Computed values

aluminum telluride (No. 109), +1.2% [110] uniaxial strain by SG4 -> elastic strain energy 0.172 meV/atom, σ (uniaxial, tension positive) 0.149 GPa
magnesiotaaffeite-2N'2S (Mg$_3$BeAl$_8$O$_{16}$) by HSE06 hybrid DFT -> calculated band-gap energy 7.3 eV
Gd2MgCoO6 (R-3) by r2SCAN+U shifted to the HSE06 gap -> absorption threshold for vertical transitions at α = 1 μm⁻¹ 2.83 eV, calculated E$_{onset}$ − E$_g$ 0.08 eV, absorption threshold for vertical transitions at α = 10 μm⁻¹ 3.13 eV, direct absorption coefficient at 589 nm 0.00 per μm, ideal PCE at 0.5 μm absorber thickness (direct transitions only) 6.7 %
beryllium nitride (No. 194) by r2SCAN meta-GGA -> V/N 7 Å^3/atom; vs expt.: Be3N2 (Ia-3): volume 6.75 Å³/atom (diffraction)
β-boron trioxide, S-on-O substitution, Wyckoff position 4a at (0, 0.25, 0.93), chemical potentials most favourable to the defect by r2SCAN with HSE06 band edges -> defect formation energy at mid-gap 2.10 eV
Zr$_3$RhIr$_2$In$_3$ (No. 189) by r2SCAN meta-GGA -> V/N 19 Å^3/atom
RbUReO6 (Imm2) by HSE06 hybrid DFT -> calculated E$_g$ (direct) 0.85 eV
Cu3Mn4O12 (Immm) by r2SCAN+U -> plasma energy 0.75 eV, RMS Fermi velocity 1.54 ×10⁵ m/s, figure of merit ρ$_{0λ}$ 148 ×10⁻¹⁶ Ω m², min. plasma freq. 0.64 eV, highest plasma frequency ω$_p$ in any direction 0.88 eV, figure of merit ρλ along the optimal transport axis 128 ×10⁻¹⁶ Ω m²
NbV2C (Cmcm) by HSE06 hybrid DFT -> wavenumber of the lowest-lying optical phonon at the Brillouin zone centre (negative if imaginary) 180.1 cm⁻¹
Ti$_5$V (No. 38) by r2SCAN meta-GGA -> V/N 17 Å^3/atom
Na(NH$_3$)I (No. 11) by r2SCAN+rVV10 shifted to the HSE06 gap -> absorption threshold for vertical transitions at α = 1 μm⁻¹ 4.71 eV, calculated E$_{onset}$ − E$_g$ 0.09 eV, absorption threshold for vertical transitions at α = 10 μm⁻¹ 5.65 eV, direct absorption coefficient at 589 nm 0.00 per μm, ideal PCE at 0.5 μm absorber thickness (direct transitions only) 0.0 %
Y4PtGa12 (Im-3m) by r2SCAN meta-GGA (remark: metallic, and in good metals electrons carry most of the heat) -> electronic contribution to the thermal conductivity at 300 K (Wiedemann–Franz law) 26 W m⁻¹ K⁻¹, K/μ 1.43, longitudinal sound velocity 4.83 km s⁻¹, shear sound velocity 2.91 km s⁻¹, mean acoustic wave velocity 3.21 km s⁻¹, characteristic Debye temperature Θ 361 K, minimal lattice thermal conductivity (k$_{min}$) 0.85 W m⁻¹ K⁻¹